{"compound": "GeSe", "space_group": "R-3m", "method": "r2SCAN+rVV10", "shear modulus G [GPa]": 21.8, "Young's modulus [GPa]": 53.5, "Poisson's coefficient ν": 0.23, "ρ [g/cm3]": 5.30, "bulk modulus B [GPa]": 23.7, "A^U": 4.4, "experiment": "GeSe (Pnma): bulk modulus = 37.9 GPa; GeSe (orthorhombic, Pnma): density = 5.6 g/cm³ (298 K)"}
{"compound": "Ba3SrAu2", "space_group": "C2/m", "method": "r2SCAN+rVV10", "shear modulus G [GPa]": 6.2, "Young's modulus [GPa]": 16.2, "Poisson's coefficient ν": 0.30, "ρ [g/cm3]": 5.36, "bulk modulus B [GPa]": 13.2, "A^U": 0.32}
{"compound": "TaFe4Ga", "space_group": "F-43m", "method": "r2SCAN", "shear modulus G [GPa]": 92.6, "Young's modulus [GPa]": 233, "Poisson's coefficient ν": 0.26, "ρ [g/cm3]": 10.2, "bulk modulus B [GPa]": 159, "A^U": 0.17}
{"compound": "LaBiO3", "space_group": "P-43m", "method": "r2SCAN+U", "shear modulus G [GPa]": 36, "Young's modulus [GPa]": 91}